Computed values

When Zr5BeSn3 (P63/mcm, #193) is calculated with PET-OMAD, by thermodynamic integration, the T_m (universal MLIP) is 2135 K, the ΔH_fus (uMLIP) is 350.1 kJ/mol and the volume change on melting (universal potential) is 6.7 %.
When VFe3 (P4/mmm, #123) is calculated with PET-OMat, by thermodynamic integration, the T_m (universal MLIP) is 1337 K, the ΔH_fus (uMLIP) is 68.0 kJ/mol and the volume change on melting (universal potential) is 2.3 %.
When Zr5Ga3B (P63/mcm, #193) is calculated with PET-MAD, by thermodynamic integration, the T_m (universal MLIP) is 2041 K, the ΔH_fus (uMLIP) is 280.8 kJ/mol and the volume change on melting (universal potential) is 4.0 %.
When half-Heusler LuPtSb (F-43m) is calculated with PET-MAD, by thermodynamic integration, the T_m (universal MLIP) is 1958 K, the ΔH_fus (uMLIP) is 128.7 kJ/mol and the volume change on melting (universal potential) is 4.7 %.
We ran PET-MAD, by thermodynamic integration on Zr5CuGe3 (P63/mcm, #193) and found that its T_m (universal MLIP) is 2005 K, its ΔH_fus (uMLIP) is 246.6 kJ/mol and its volume change on melting (universal potential) is 6.3 %.
We ran PET-MAD, by thermodynamic integration on Hf3Nb2Ga4 (P63/mcm, #193) and found that its T_m (universal MLIP) is 1811 K, its ΔH_fus (uMLIP) is 260.1 kJ/mol and its volume change on melting (universal potential) is 5.5 %.
We ran PET-MAD, by thermodynamic integration on Zr5CuSn3 (P63/mcm, #193) and found that its T_m (universal MLIP) is 2080 K, its ΔH_fus (uMLIP) is 342.0 kJ/mol and its volume change on melting (universal potential) is 7.0 %.
In the lab, Sc5Sn3 (P63/mcm) shows a melting point of 1800 °C (DTA). When Sc5Sn3 (P63/mcm, #193) is calculated with PET-MAD, by thermodynamic integration, the T_m (universal MLIP) is 2217 K, the ΔH_fus (uMLIP) is 268.0 kJ/mol and the volume change on melting (universal potential) is 6.3 %.
We ran PET-MAD, by thermodynamic integration on Sc2Hf2ZrPt5 (Cmcm, #63) and found that its T_m (universal MLIP) is 1430 K, its ΔH_fus (uMLIP) is 183 kJ/mol and its volume change on melting (universal potential) is 2.7 %.
As measured, LaAlO3 (R-3c) has a melting point of 2323 K (single crystal). We ran PET-MAD, by thermodynamic integration on rhombohedral LaAlO3 and found that its T_m (universal MLIP) is 2059 K, its ΔH_fus (uMLIP) is 100.0 kJ/mol and its volume change on melting (universal potential) is 30.7 %.
Measurements on Ti2Cu (I4/mmm) find a melting point of 1288 K (thermal analysis). When Ti2Cu (I4/mmm, #139) is calculated with PET-MAD, by thermodynamic integration, the T_m (universal MLIP) is 1341 K, the ΔH_fus (uMLIP) is 49.8 kJ/mol and the volume change on melting (universal potential) is 1.7 %.
We ran PET-OMat, by thermodynamic integration on Ba2SrUO6 (P21/c) and found that its T_m (universal MLIP) is 2117 K, its ΔH_fus (uMLIP) is 215 kJ/mol and its volume change on melting (universal potential) is 19.7 %.